Q: What volume of the unit cell has been measured for PtPb4 (P4/nbm, 10 atoms per cell, X-ray diffraction)?
A: 269.3 Å³.

Q: What volume of the unit cell has been measured for CrHgF6 (R-3, hexagonal axes, 24 atoms per cell, diffraction)?
A: 324.9 Å³.